Calculated properties

Formula; Symmetry; Case; Method; Remark; Result; experiment
macedonite (lead(II) titanate); -; -; LAK; -; enthalpy of formation -2.7 eV per atom; formation enthalpy -1198.7 kJ/mol (macedonite, 298.15 K)
Cs2KBiCl6; P21/c; -; r²SCAN+rVV10; the crystal is unstable; energy change on hydrolysis to give HCl 1.05 eV per H₂O; -
L12 Pd3V; -; -; DFT-r2SCAN; -; "largest local moment 1.95 μB; saturation magnetic polarisation Js 0.00 T; unsigned degree of spin polarisation at EF 0.0 %; E(lowest non-FM order) − E(FM) -46 meV per magnetic atom"; -
TaNbS; P4/nmm; -; DFT-r2SCAN; -; "transport spin polarization (negative if minority spins dominate) 0.0 %; ħω_p (minimum over directions) 2.09 eV; largest principal value of the plasma frequency tensor 3.67 eV; electron mean free path–resistivity product λρ_0 20.5 10⁻¹⁶ Ω m²; ρλ along the best axis 16.3 10⁻¹⁶ Ω m²; worst-axis ρλ product 42.7 10⁻¹⁶ Ω m²"; -
CoLiNNa; Amm2, #38; -; DFT-r2SCAN; -; "density ρ 2.82 g/cc; energy relative to competing phases 27 meV/atom; E_coh 3.25 eV per atom"; -
Li11Sm2Ir3; P4/mmm; -; DFT-r2SCAN; -; "density ρ 5.05 g/cc; energy relative to competing phases 89 meV/atom; electronic DOS g(EF) 0.38 per eV per atom"; -
Sr2FeMoO6; Fm-3m; -; DFT-r2SCAN; -; enthalpy of formation -2.6 eV per atom; -
cubic Laves phase lanthanum dialuminide; Fd-3m, #227; -; DFT-PBEsol; -; "DOS within ~0.2 eV of EF 0.641 states/eV per atom; ħω_p (directional average) 3.720 eV; direction-averaged resistivity scaling figure of merit (ρ0λ) 15.75 10⁻¹⁶ Ω m²"; -
Sb2Tc; Pnnm, #58; -; DFT-r2SCAN; -; computed band gap Eg 0.0 eV; -
magnesium indium selenide (MgIn2Se4); P2_1/m, #11; -; DFT-r2SCAN; -; "clamped-ion dielectric permittivity ε(∞) 6.17; lowest zone-center optical phonon frequency 28 cm-1; highest zone-centre phonon wavenumber with the longitudinal-optical (LO) correction 316 cm-1"; -
Cd2CoTaO6; R-3; temperature: 300; Boltzmann equation in PET-MAD, on a structure that the potential relaxed and DFT didn't; -; "relative weight of the Wigner coherence term in κ_lat at room temperature (BTE with an ML interatomic potential) 14 %; Γ_4ph/Γ_total of heat-carrying modes (300 K, BTE, ML potential) 17 %; phonon mean free path at 50% cumulative lattice thermal conductivity at room temperature (BTE, machine-learning potential) 3.3 nm"; -
NaO8Tc2Tl; I-4, #82; -; DFT-HSE06; -; computed smallest valence-to-conduction band separation at the same k-point 3.28 eV; -
O4TcTi; I4_1md, #109; transition: Néel; r²SCAN+U fit to orders, Monte Carlo; -; Néel point from a spin-model fit to magnetic orders 117 K; -
BCdLiS3; P-6, #174; -; G0W0 from r²SCAN (with r²SCAN's spin-orbit coupling added); -; "computed min. direct gap (G0W0, incl. SOC) 2.29 eV; computed minimum direct gap minus fundamental gap from G0W0 with spin-orbit coupling 0.00 eV"; -
Bi2Mn2Ni3O12; R3, #146; -; DFT-r2SCAN; -; "density ρ 7.39 g/cc; E_coh 4.39 eV per atom"; -
ordered In0.5Al0.5N; R-3m, #166; shear strain of +1.12% between the [1-100] and [0001] directions; DFT-PBEsol; -; "polycrystalline longitudinal sound velocity 7.626 km s⁻¹; transverse sound velocity vt of the polycrystalline aggregate 4.457 km s⁻¹; θD^el 674.1 K"; -
AsRhS; Pmn2_1, #31; -; DFT-r2SCAN; -; "density ρ 6.90 g/cc; energy relative to competing phases 33 meV/atom; E_coh 4.47 eV per atom"; AsRhS (pyrite type, Pa-3): density 7.22 g/cm³ (298 K, X-ray density)
zinc blende aluminum monophosphide; F-43m, #216; -; DFT (LDA); -; volume per atom 20 Å³ per atom; -
double perovskite Ca2FeIrO6; -; -; DFT-r2SCAN; -; "density ρ 6.22 g/cc; E_coh 5.39 eV per atom; electronic DOS g(EF) 0.17 per eV per atom"; -
H2Ni3Pd4; I-4m2, #119; double counting: fixed, kelvin: 600; PBEsol+DMFT at 600 K with a fixed double counting, paramagnetic; -; "computed paramagnetic-phase band gap from dynamical mean-field theory 0.0 eV; maximum single-axis long-lived local moment of the paramagnetic phase from DMFT 0.8 μB; largest equal-time local moment along one axis in DMFT 1.06 μB"; -
Sn3GeO8; Cmmm; V substituting for Sn (site 1 of 2), 1 in 6; HSEsol; -; "computed largest gap near EF 3.037 eV; computed E_gap (HOMO-LUMO) 3.037 eV; total spin moment ms of the cell 1 μB; maximum atom-resolved spin moment 1.003 μB"; -
SrOs2O6; R32; -; DFT-r2SCAN; -; "density ρ 8.25 g/cc; E_coh 5.50 eV per atom"; -
ordered KTa0.5Nb0.5O3; Cm, #8; -; DFT-r2SCAN; -; "clamped-ion dielectric permittivity ε(∞) 4.89; lowest zone-center optical phonon frequency 80 cm-1; highest zone-centre phonon wavenumber with the longitudinal-optical (LO) correction 837 cm-1; lowest polar phonon frequency 80 cm-1; birefringence Δn at zero frequency 1.94"; -
BaGeHSc; P-6m2, #187; -; DFT-PBEsol; -; enthalpy of formation -0.6 eV per atom; -
RuIrCuPt; P4mm; -; PET-OMat-S (machine-learned potential); -; frequency of the lowest Γ-point optical mode (negative values denote imaginary frequencies) 91.91 cm-1; -
hexagonal La2O3; P-3m1; at 7.5 GPa; DFT-PBEsol; -; "frequency of the lowest Γ-point optical mode (negative values denote imaginary frequencies) 114.2 cm-1; lattice thermal conductivity at room temperature, averaged over x, y and z 9.427 W m-1 K-1; phonon thermal conductivity κph in the plane normal to c at room temperature 8.858 W m-1 K-1; κph ∥ c at room temperature 10.56 W m-1 K-1; direction-averaged lattice contribution to the thermal conductivity at room temperature with every element isotopically pure 9.430 W m-1 K-1"; -
diindium trioxide (In2O3); P-3m1, #164; -; DFT-PBEsol; doubtful; ε(0) 39; -
CuGaISb; R3m, #160; -; r²SCAN with spin-orbit coupling; -; "VBM spin splitting (r2SCAN) 1 meV; valence-band-edge Rashba constant calculated with r²SCAN 0.05 eV Å; CB-edge spin splitting Δc from r2SCAN 30 meV; CBM Rashba splitting parameter calculated with r²SCAN 1.55 eV Å; fraction of the CBM spin texture along a single axis (r2SCAN) 50 %"; -
Na2PdTe2; Cmc2_1, #36; gap: own, wavelength: 2000, thickness: 500; r²SCAN with independent particles and r²SCAN's gap, where absorption reaches 1 per μm; by direct transitions alone, 0.53 eV above the indirect gap; absorption onset (α = 1 μm⁻¹) 1.22 eV; -
ordered Hf0.75Zr0.25S1.25Se0.75; Pm, #6; atomically thin sheet, 1L; PET-MAD-S 1.6+D3(BJ) (machine-learned potential); -; energy of cleavage 0.3 J/m^2; -
Zr2Ti2NbN5; C2/m; -; DFT-PBE; -; volume per atom 11 Å³ per atom; -
NaCl-type strontium monoxide; -; P = 12 GPa; PBE0@PBE; -; computed minimum vertical band gap 5.686 eV; SrO (Fm-3m): smallest direct gap 5.79 eV (at X, at an unstated temperature, by optical measurements, on a single crystal)